NaLiCaSiTe4 (P21/m, No. 11) / HSE06 / cell volume per atom: 30.8 Å³ per atom
K3LiU2Se6 (C2/m, No. 12) / r2SCAN+rVV10 / cell volume per atom: 28.6 Å³ per atom
ZrPt (Cmcm, No. 63) / SCAN / cell volume per atom: 18.9 Å³ per atom; vs experiment: ZrPt (Pm-3m): volume 18.13 Å³/atom (diffraction)
Al4SnO8 (C2/m, No. 12) / SevenNet-l3i5 (machine-learned potential) / cell volume per atom: 10.9 Å³ per atom
VWS2Te2 (P3m1, No. 156) / r2SCAN+rVV10 / cell volume per atom: 21.7 Å³ per atom
BeZnTe2 (P-4m2) / r²SCAN / cell volume per atom: 25.5 Å³ per atom
Ca3AgZn3 (C2/m, No. 12) / r²SCAN / cell volume per atom: 24.4 Å³ per atom
Ti7Fe4Co2 (C2/m), at 6 GPa / r²SCAN (remark: doubtful) / cell volume per atom: 13.4 Å³ per atom
CuRh2 (P-3m1) / PET-OMat-S (machine-learned potential) / cell volume per atom: 13.5 Å³ per atom
InGa3N4 (Pmm2, No. 25), at p = 8 GPa / PET-OMat-S+D3(BJ) (machine-learned potential) / cell volume per atom: 11.9 Å³ per atom
Sr2Mg4Ge3Si (P-4m2, No. 115) / r²SCAN / cell volume per atom: 23.2 Å³ per atom
ZrCo2BSi (I4mm, No. 107) / SevenNet-l3i5 (machine-learned potential) / cell volume per atom: 11.9 Å³ per atom
Si4C3Ge (Pmm2, No. 25) / GGA-PBEsol / cell volume per atom: 12.2 Å³ per atom
U2PdGa3 (P6/mmm) / r²SCAN / cell volume per atom: 20.7 Å³ per atom
Ce4O4Se3 (C2/m, No. 12) / r²SCAN / cell volume per atom: 20.1 Å³ per atom; vs experiment: Ce4O4Se3 (Amm2): volume 20.32 Å³/atom (293 K, diffraction)
La11Mg9Co4 (Cmmm, No. 65) / r²SCAN / cell volume per atom: 28.4 Å³ per atom